Calculated properties

| formula | space group | system | theory | remark | highest phonon wavenumber at q = 0 (without LO–TO splitting) [cm-1] | experimental value |
|---|---|---|---|---|---|---|
| GaO(OH) | R3m | - | DFT (r2SCAN) | without LO-TO splitting | 2651 | - |
| Ti₃AlGe (titanium aluminum germanide) | #221 | - | DFT (PBE) | without LO-TO splitting | 481 | - |
| hcp Y | P63/mmc | +1.5% biaxial strain in the (0001) plane | DFT (r2SCAN) | without LO-TO splitting | 161 | - |
| ordered ZnS₀.₈Te₀.₂ | #119 | - | DFT (PBEsol) | without LO-TO splitting | 317 | - |
| PbCaZr₂O₆ (lead calcium zirconium oxide) | #123 | - | SevenNet-l3i5 (machine-learned potential) | without LO-TO splitting | 757 | - |
| NaAlH4 | I-4m2 | - | MACE-MPA-0 (machine-learned potential) | without LO-TO splitting | 1806 | NaAlH4 (I41/a): highest zone-centre phonon 1762 cm⁻¹ (Raman) |
| Ra₂YSbO₆ | #225 | - | r²SCAN+rVV10 | without LO-TO splitting | 733 | - |
| MgCu2-type SrAl₂ | - | - | DFT (PBEsol) | without LO-TO splitting | 303 | - |
| KAgTe | P63/mmc | - | r²SCAN+rVV10 | without LO-TO splitting | 148 | - |
| ordered In₀.₅Al₀.₅N | #156 | - | DFT (PBE) | without LO-TO splitting | 689 | - |
| zircon-type ScPO4 | I41/amd | - | PET-OMAD-S (machine-learned potential) | without LO-TO splitting | 1053 | - |
| bismuth orthoborate | #167 | - | hybrid DFT (HSE06) | without LO-TO splitting | 1249 | - |
| CaZn₂As₂ (calcium zinc arsenide) | #164 | - | DFT (PBEsol) | without LO-TO splitting | 215 | - |
| hcp elemental cadmium | - | - | DFT (PBEsol) | without LO-TO splitting | 93 | - |
| W-Ir-Cu compound WIr₂Cu | #123 | - | DFT (PBEsol) | without LO-TO splitting | 236 | - |
| TaRhAl2 | P4/mmm | - | MACE-MPA-0 (machine-learned potential) | without LO-TO splitting | 323 | - |
| cubic CoSe2 | Pa-3 | - | DFT (PBEsol) | without LO-TO splitting | 266 | - |
| hcp rhenium | - | -1.2% (0001) biaxial strain | PET-MAD-S 1.6 (machine-learned potential) | without LO-TO splitting | 130 | - |
| hexagonal palladium monotelluride | - | under 3 GPa | PET-OMAD-S (machine-learned potential) | without LO-TO splitting | 202 | - |
| Sc-Mg compound ScMg₄ | #87 | - | PET-OMAD-S (machine-learned potential) | without LO-TO splitting | 253 | - |
| mercury(II) sulfide | #186 | - | PET-OMAD-S (machine-learned potential) | without LO-TO splitting | 286 | HgS (cinnabar, P3121): highest zone-centre phonon 347.6 cm⁻¹ (powder, Raman spectroscopy) |
| CaPb₂F₆ (calcium lead fluoride) | #71 | - | DFT (PBEsol) | without LO-TO splitting | 333 | - |
| gallium monoarsenide | - | - | DFT (PBEsol) | without LO-TO splitting | 268 | highest zone-centre phonon 268.2 cm⁻¹ (far-infrared ellipsometry) |
| ordered Rb₀.₅Li₀.₅BeF₃ | #1 | - | r²SCAN+rVV10 | without LO-TO splitting | 923 | - |
| rubidium hexafluorohafnate(IV) | #225 | - | DFT (r2SCAN) | without LO-TO splitting | 595 | - |
| hexagonal lanthanum oxysulphide | #164 | +1.5% (0001) biaxial strain | DFT (PBEsol) | without LO-TO splitting | 412 | - |
| wurtzite cadmium monosulfide | - | under 4.5 GPa | DFT (PBEsol) | without LO-TO splitting | 325 | CdS (F-43m): highest zone-centre phonon 246 cm⁻¹ (film, 4.1 nm, 100 K, in situ resonant Raman) |
| TaNb₂C₃ (tantalum niobium carbide) | #164 | - | DFT (r2SCAN) | without LO-TO splitting | 656 | - |
| Nb3CN | R3m | - | DFT (PBEsol) | without LO-TO splitting | 627 | - |
| Sr3(AsO4)2 | R-3m | - | DFT (r2SCAN) | without LO-TO splitting | 876 | - |
| wurtzite InN | P63mc | at 1.5 GPa | DFT (PBEsol) | without LO-TO splitting | 569 | InN (F-43m): highest zone-centre phonon 457 cm⁻¹ (film, Raman scattering) |
| GaAl₂PSb₂ | #8 | - | PET-MAD-S 1.6 (machine-learned potential) | without LO-TO splitting | 400 | - |